Computed values

r2SCAN+SOC predicts that Hg₂BeTe₃ (No. 36) (remark: The undoped crystal's own electrons and holes change the coefficient by 10 μV/K or more up to 10¹⁸ per cm³ at 900 K, and the second set's often at heavier doping and lower temperature too. Those values hang on the gap, and on giving electrons and holes the same relaxation time. r2SCAN usually makes a gap too narrow. HSE06 gives these bands a gap of 0.93 eV) has an electrical conductivity per relaxation time σ/τ of the undoped material at room temperature of 7.8e-06 ×10¹⁸ per Ω m s, an electrical conductivity per relaxation time σ/τ of the undoped material at 600 K of 0.0070 ×10¹⁸ per Ω m s and an electrical conductivity per relaxation time σ/τ of the undoped material at 900 K of 0.086 ×10¹⁸ per Ω m s. r2SCAN meta-GGA predicts that Ca₂PtSi₃ (No. 69) has an Im ε_inter at ħω = 0.5 eV of 44, an Im ε_inter at ħω = 0.75 eV of 33, an Im ε_inter at ħω = 1 eV of 13, an Im ε_inter at ħω = 1.25 eV of 7.9, an Im ε_inter at ħω = 1.5 eV of 8.1 and an Im ε_inter at ħω = 2 eV of 11. r2SCAN meta-GGA gives Ga₄B₆O₁₅ (No. 146) (at 600 K) a lattice contribution to the thermal conductivity of 3.6 W/m-K, a lattice thermal conductivity κ_pure of isotopically pure material of 3.6 W/m-K, a lattice contribution to the thermal conductivity with 100 nm grains of 2.8 W/m-K, a thermal diffusivity α (lattice only) of 1.1 mm²/s, a constant-volume volumetric heat capacity ρc_v of 3.20 MJ/(m³ K) and a heat-capacity-weighted anharmonic linewidth-to-frequency ratio in percent of 3.0. r2SCAN meta-GGA predicts that tulameenite (FePt₂Cu) has a local magnetic moment on Fe of 3.35 μB and a local magnetic moment on Pt of 0.29 μB. r2SCAN meta-GGA gives Ca₂Rh₅B₄ (No. 69) an average linear TEC at T = 100 K of 4.2 ppm/°C, an average linear TEC at T = 200 K of 7.0 ppm/°C, an average linear TEC at room temperature of 8.3 ppm/°C, an average linear TEC at T = 400 K of 8.9 ppm/°C, an average linear TEC at T = 500 K of 9.3 ppm/°C and an average linear TEC at T = 700 K of 9.6 ppm/°C. r2SCAN meta-GGA gives MgCo6Ge6 (P6/mmm) a maximum ρλ over the transport axes of 54.8 ×10⁻¹⁶ Ω m². r2SCAN shifted to the HSE06 gap predicts that Cu₃RhO₆ (No. 146) has a RI at 589 nm (polarization ⊥ c) of 3.90 and a RI at 589 nm (along c) of 3.13. r2SCAN+SOC predicts that the (112̄0) facet of Sc₂SbSe (No. 187) (7.9 Å film) has a DOS within ~0.2 eV of E_F of 0.651 states/eV per atom. r2SCAN meta-GGA gives the (100) facet of BaCu₂SnSe₄ (No. 40) a surface ionization energy of 3.75 eV. r2SCAN meta-GGA gives LiCmMo₂O₈ (No. 82) a conduction-band effective mass of 2.50 mₑ. r2SCAN meta-GGA predicts that Ca₂Pd₆Zn₉ (No. 191) has a Pd–Zn nearest-neighbor distance of 2.53 Å and a Ca–Pd nearest-neighbor distance of 3.10 Å. r2SCAN meta-GGA predicts that the H_{O} defect in melt-quenched amorphous WO (atomic ratio W:O = 25:75) (mean over sites, Fermi level at the valence band's top, against H2 molecules and O2 molecules) (remark: the same calculation in HSE06 failed its lab check; a learned potential made the glass) has an E_f (q = +1) of 1.34 eV, an E_f (q = 0) of 3.89 eV and an E_f (q = -1) of 6.66 eV. r2SCAN meta-GGA gives the (010) facet of orthorhombic perovskite BaTiO₃ (terminated by a half layer of O, with BaTiO beneath) a surface energy σ of 1.14 J/m². r2SCAN meta-GGA predicts that SrCuSi (No. 187) has a V/N of 22.6 Å3/atom. HSE06 hybrid DFT gives Mn(OH)Br (No. 186) a highest Mn on-site moment magnitude within atom-centered spheres of 4.28 μB. r2SCAN+rVV10 predicts that GaPSe₄ (No. 112) has a Ga 4s electron count per atom (filled states) of 1.0, a Ga 4s-band center vs. VBM (occupied states) of -6.92 eV, a Ga 4p electron count per atom (filled states) of 1.7, a P 3p electron count per atom (filled states) of 2.9, a Se 4p electron count per atom (filled states) of 4.3 and a Se 4p-band center vs. VBM (occupied states) of -2.37 eV. HSE06 hybrid DFT gives Lu8Y7AlO16(O2)8 (Cm) a theoretical E_gap of 5.40 eV. r2SCAN meta-GGA predicts that Dy16O23(O2) (P1) has an E_ST (electron) of 2.89 eV and an energy of the self-trapped electron level below the conduction band edge of 4.50 eV. r2SCAN meta-GGA predicts that Ta₆RhSn (No. 200) has a ⟨V_Bader⟩(Ta) of 16.7 Å3, a ⟨V_Bader⟩(Rh) of 20.9 Å3 and a ⟨V_Bader⟩(Sn) of 20.9 Å3. r2SCAN shifted to the HSE06 gap gives Ba₂AlPaO₆ (No. 225) an energy at which direct absorption first reaches 10 per micrometre of 5.86 eV, a direct contribution to the absorption coefficient at 589 nm of 0.00 per μm and a theoretical maximum power conversion efficiency of a 0.5 μm thick solar cell from direct absorption of 0.0 %. r2SCAN meta-GGA gives K₂NaNpO₄ (No. 10) an energy above the ground-state hull of 0.0 meV/atom, a crystal binding energy relative to isolated atoms of 4.81 eV/atom, a density ρ of 5.24 g/cm3 and a formation energy E_f calculated with spin–orbit coupling (SOC) of -2.517 eV/atom. r2SCAN+U predicts that Ac₂CuCoO₆ (No. 12) has a conduction-band effective mass of 0.75 mₑ. r2SCAN+rVV10 predicts that the OsB₂(110)–Cu(001) interface has a work of separation of 3.43 J/m², a work of adhesion W_ad (at most 2γ_metal) of 3.43 J/m², a wetting angle θ of 46 degrees and a vertical distance across the interface of 1.69 Å. r2SCAN+rVV10 gives C₉H₁₄CuF₃O₃S (No. 2) a magnitude of C_Q(S) of 3.46 MHz and a frequency of the uppermost S NQR line of 1.81 MHz. r2SCAN meta-GGA gives Sc₂Ti₂O₇ (No. 12) a constant-volume specific heat (Cv, 298 K) of 0.682 J g⁻¹ K⁻¹. DFT (PBEsol) predicts that high-pressure clinoenstatite (MgSiO₃) (+2% biaxial strain in the (100) plane) has a V/N of 10.5 Å3/atom. As measured, unstrained MgSiO3 (Pbca) has a volume of 10.40 Å³/atom (diffraction). r2SCAN meta-GGA predicts that ScV2Ru3 (P4/mmm) has a compression modulus of 213 GPa. MVS gives Cs₅AuO₂Te (No. 123) a R at 589 nm of 11.09 %, an optical constant n at 589 nm of 1.997, an optical constant k at λ = 589 nm of 0.051, an optical constant n at 193 nm of 1.502 and an optical constant k at λ = 193 nm of 0.836. r2SCAN meta-GGA gives Sr₂Cu₃ZnAs₄ (No. 115) a mean imaginary part of the interband dielectric function from 800 to 2500 nm of 7.8. DFT (PBEsol) predicts that Pd₂NiSn (No. 123) has a ⟨ρλ⟩ (orientational average) of 42.68 10⁻¹⁶ Ω m², a product of resistivity and electron mean free path in the ab plane of 51.32 10⁻¹⁶ Ω m², a c-axis resistivity–mean free path product of 31.94 10⁻¹⁶ Ω m², a Poisson's ratio from the Hill-averaged bulk and shear moduli of 0.322, an isotropic aggregate V_P of 5.021 km s⁻¹ and a polycrystalline shear wave velocity of 2.572 km s⁻¹. r2SCAN meta-GGA predicts that BaLa₂Ag (No. 99) has an Ag 4d electron count per atom (filled states) of 9.8 and a silver 4d band centre (filled states only, Fermi level at zero) of -4.95 eV. PET-MAD, harmonic, on a structure that the potential relaxed and DFT didn't predicts that GaSi₃ (No. 147) has a frequency of the softest zone-centre optic mode with a machine-learning interatomic potential (negative when imaginary) of 21 1/cm, a highest zone-centre mode wavenumber from an ML force field neglecting LO/TO splitting of 516 1/cm, a lowest phonon frequency at cell-doubling wavevectors from a machine-learning potential (negative if imaginary) of 12 1/cm, a largest imaginary phonon frequency from a machine-learning potential (given as negative, 0 if none) of 0 1/cm, a highest phonon frequency from a machine-learned interatomic potential of 516 1/cm and a ⟨ω_ph⟩ (ML potential) of 280 1/cm.